At the DFT (r2SCAN) level, Fe12CN2 (space group P312, #149) shows a ρ of 7.31 g/cm3, a formation energy ΔEcp relative to the most competing phases of 117 meV per atom, a cohesion energy of 4.82 eV per atom and a DOS at the Fermi level of 0.75 per eV per atom.
According to DFT (PBEsol), Lu6As2PSb3 (space group C2/m) has a ρ of 9.189 g/cm3, an average distance from each atom to its closest neighbor of 2.827 angstrom, an a of 7.026 angstrom, a cell length b of 12.17 angstrom, a unit-cell edge length c of 7.141 angstrom and a conventional unit cell angle β of 109.1 degrees.
As measured, BaN2 (C2/c) has a = 7.175, b = 4.396, c = 7.239 Å (powder neutron diffraction, on the paper's own axes). According to DFT (r2SCAN), BaN2 (space group C2/c, #15) has a ρ of 4.957 g/cm3, an average distance from each atom to its closest neighbor of 1.694 angstrom, an a of 7.143 angstrom, a cell length b of 4.407 angstrom, a unit-cell edge length c of 7.280 angstrom and a conventional unit cell angle β of 104.9 degrees.
At the r2SCAN+rVV10 level, Zr0.85Ta0.09Si0.06O2.045 glass (remark: a learned potential made the glass) shows a mass density of 5.66 g/cm3.
At the r2SCAN+U level, Sr2MnNbO6 (space group I4/m, #87) shows a ρ of 5.57 g/cm3 and a formation energy ΔEcp relative to the most competing phases of -27 meV per atom.
According to DFT (r2SCAN), ScPo (space group R-3m, #166) has a ρ of 7.53 g/cm3, a formation energy ΔEcp relative to the most competing phases of 42 meV per atom, a cohesion energy of 4.04 eV per atom and a DOS at the Fermi level of 0.83 per eV per atom.
According to DFT (r2SCAN), YSb3Te6 (space group R3m) has a ρ of 5.90 g/cm3, a formation energy ΔEcp relative to the most competing phases of 15 meV per atom and a cohesion energy of 3.04 eV per atom.
According to r2SCAN+rVV10, Cu3AlAs2 (space group I-42d, #122) has a ρ of 6.42 g/cm3, a formation energy ΔEcp relative to the most competing phases of 168 meV per atom and a cohesion energy of 3.74 eV per atom.
At the DFT (r2SCAN) level, Mn3As4 (space group C2/m, #12) shows a ρ of 6.09 g/cm3, a formation energy ΔEcp relative to the most competing phases of 66 meV per atom, a cohesion energy of 3.34 eV per atom and a DOS at the Fermi level of 0.28 per eV per atom.
At the DFT (r2SCAN) level, BaCu2Sn2 (space group P4/nmm, #129) shows a ρ of 7.072 g/cm3, an average distance from each atom to its closest neighbor of 2.858 angstrom, an a of 4.654 angstrom, a unit-cell edge length c of 10.88 angstrom and a Sn-site bond distance averaged over the first neighbor shell of 2.699 angstrom.
At the r2SCANh level, MnV5O12 (space group C2, #5) shows a ρ of 4.81 g/cm3 and a formation energy ΔEcp relative to the most competing phases of 23 meV per atom.
At the DFT (r2SCAN) level, Cu4ZnAl (space group P4/nmm, #129) shows a ρ of 7.88 g/cm3, a formation energy ΔEcp relative to the most competing phases of 5 meV per atom, a cohesion energy of 3.60 eV per atom and a DOS at the Fermi level of 0.24 per eV per atom.
At the r2SCAN+rVV10 level, amorphous Zr78Ti22 oxide (remark: a learned potential made the glass) shows a mass density of 5.283 g/cm3, a modulus of elasticity in tension of 141.251 GPa, a ⟨CN_cation⟩ of 6.485, a bond length (mean) of 2.103 angstrom and a formation energy per atom of -3.588 eV per atom.
According to HSE06+D3, C7H8O2Se (space group P-1) has a ρ of 1.835 g/cm3, an average distance from each atom to its closest neighbor of 1.189 angstrom, an a of 7.790 angstrom, a cell length b of 7.700 angstrom, a unit-cell edge length c of 7.952 angstrom and an avg. NN distance at the Se site (2 neighbors) of 1.853 angstrom.
At the DFT (r2SCAN) level, Er4Rh7Ge6 (space group Im-3m, #229) shows a ρ of 10.62 g/cm3, a formation energy ΔEcp relative to the most competing phases of -60 meV per atom and a DOS at the Fermi level of 0.48 per eV per atom.
When Zr3N4 (phase not stated) is measured, the density is 5.9 g/cm³. At the DFT (r2SCAN) level, Zr3N4 (space group Pnma, #62) shows a ρ of 6.62 g/cm3 and a cohesion energy of 6.91 eV per atom.